Computed values

Experiment gives ZrMo2 (Fd-3m) a shear modulus of 66.1 GPa (C15 Laves, polycrystal, sample with 5% Mo, corrected for porosity, ultrasonic pulse-echo). With DFT (PBEsol), we obtain for C15 ZrMo2 in Fd-3m a density of states within about 0.2 eV of the Fermi level of 0.556 states/eV per atom, a shear modulus (Hill average) of 59.92 GPa, a Young's modulus (Hill average) of 163.6 GPa, an elastic constant C11 of 271.1 GPa, an elastic constant C12 of 168.6 GPa and an elastic constant C44 of 66.50 GPa. With HSE06 hybrid DFT, we obtain for NaZr2NbN4 in Cmmm an energy of formation of -1.4 eV per atom. With r2SCAN meta-GGA, we obtain for VWSe4 in P-6m2 a largest spin moment on one atom of 1.061 μB. With r2SCAN meta-GGA, we obtain for trigonal F$_6$Rb$_2$Zr in No. 164 a net moment of 0.0 μB per atom. Calculations on PaNi in Fd-3m with r2SCAN meta-GGA yield a density of 14.24 g/cm³, an energy above competing phases of 174 meV/atom, a cohesive energy of 5.66 eV/atom and a states at Fermi level of 1.55 per eV per atom. In experiments on MgO (Fm-3m), a = 4.203 Å (rock salt, 298 K) and the density is 3.579 g/cm³ (single crystal, 298 K). Calculations on rock-salt MgO with DFT (PBEsol) yield a lattice constant a of 4.210 Å, a density of 3.588 g/cm³, a mean distance to the nearest neighbour of 2.105 Å, a shortest distance from O to its first shell of neighbours of 2.105 Å and a longest distance from O to its first shell of neighbours of 2.105 Å. With DFT (PBEsol), we obtain for alpha-Ca a density of states within about 0.2 eV of the Fermi level of 1.245 states/eV per atom, a mean Fermi velocity of 3.505 10⁵ m/s, a Drude plasma energy (mean over directions) of 4.099 eV and a resistivity times mean free path, ρλ (mean over directions) of 11.93 10⁻¹⁶ Ω m². With r2SCAN meta-GGA, we obtain for tetragonal CoIr$_2$Rh$_2$ in No. 129 a largest atomic moment of 2.08 μB, a magnetisation of 0.00 T, a size of the spin polarisation at Fermi level of 0.0 % and a lead of parallel spins over the best other order of -39 meV per magnetic atom. With r2SCAN+rVV10, we obtain for Ti2Au2Cd5 in I4/mmm an energy of formation of -0.2 eV per atom. Calculations on rhombohedral GeN$_2$Zn in No. 166 with mBJ yield a hole mass (harmonic mean over directions) of 0.714 m_e. Calculations on GaAlAs2 in P3m1 with DFT (PBE) yield a hole mass (harmonic mean over directions) of 0.144 m_e. Calculations on monoclinic ClCuSeTe in No. 14 with r2SCAN+rVV10 yield a net moment of 0.0 μB per atom. Calculations on hexagonal Nb$_5$Rh in No. 194 with DFT (PBE) yield a density of 8.69 g/cm³, an energy above competing phases of 176 meV/atom, a cohesive energy of 6.80 eV/atom and a states at Fermi level of 1.07 per eV per atom. With r2SCAN meta-GGA, we obtain for monoclinic B$_2$BaF$_4$O$_2$ in No. 14 a density of 3.42 g/cm³, an energy above competing phases of 54 meV/atom and a cohesive energy of 5.90 eV/atom. With DFT (PBEsol), we obtain for triclinic CdIn$_2$S$_3$Se in No. 1 a volume of 26 Å³ per atom. Calculations on orthorhombic INdTe in No. 59 with DFT (PBE) yield a density of 4.66 g/cm³. With DFT (PBEsol), we obtain for rhombohedral Ga$_2$NP in No. 160 a bulk modulus of 111 GPa. Calculations on Ce2LuCo6 in P-3m1 (no spin) with DFT (PBE) yield a density of 10.19 g/cm³, a cohesive energy of 5.01 eV/atom and a states at Fermi level of 1.51 per eV per atom. In the lab, GaSe (R3m) shows a band gap of 3.5 eV (film, doped, 1 layer, 77 K, Scanning tunnelling spectroscopy). Calculations on a 2D slab of 3R-GaSe (2 ML) with PBE0@PBE yield a calculated smallest direct gap of 2.912 eV. Calculations on cubic Mo$_3$Ti in No. 225 with DFT (PBEsol) yield a resistivity at 300 K of a square wire 8 nm wide of 16.5 μΩ cm and a product of density and phonon-limited resistivity at 300 K of 64.2 μΩ cm g/cm³. As measured, unstrained Pd (Fm-3m) has a band gap of 0 eV (a metal, no gap). Calculations on fcc Pd (-3% isotropic strain within the (001) plane) with DFT (PBE) yield a calculated band gap of 0.0 eV. Calculations on orthorhombic Cr$_2$O$_7$Pu in No. 36 with r2SCAN meta-GGA yield a density of 6.52 g/cm³. Calculations on CdZnS2 in P63mc with DFT (PBEsol) yield a lowest optical phonon at the zone centre (negative if imaginary) of 36.58 cm⁻¹, a mean lattice thermal conductivity at 300 K of 9.647 W/(m K), a lattice thermal conductivity across the c axis at 300 K of 9.979 W/(m K), a lattice thermal conductivity along the c axis at 300 K of 8.983 W/(m K) and a mean lattice thermal conductivity at 300 K with a single isotope of each element of 10.15 W/(m K). With HSE06 defect energies in mass action, we obtain for 4H-SiC with aluminum doping of 10^18.9 cm⁻³ for a growth temperature of 1800 °C and an anion share of 0.8 a log10 of the holes per cm³ of 17.74, a log10 of the compensating charge per cm³ of 14.31 and a supersaturation of -0.663 eV.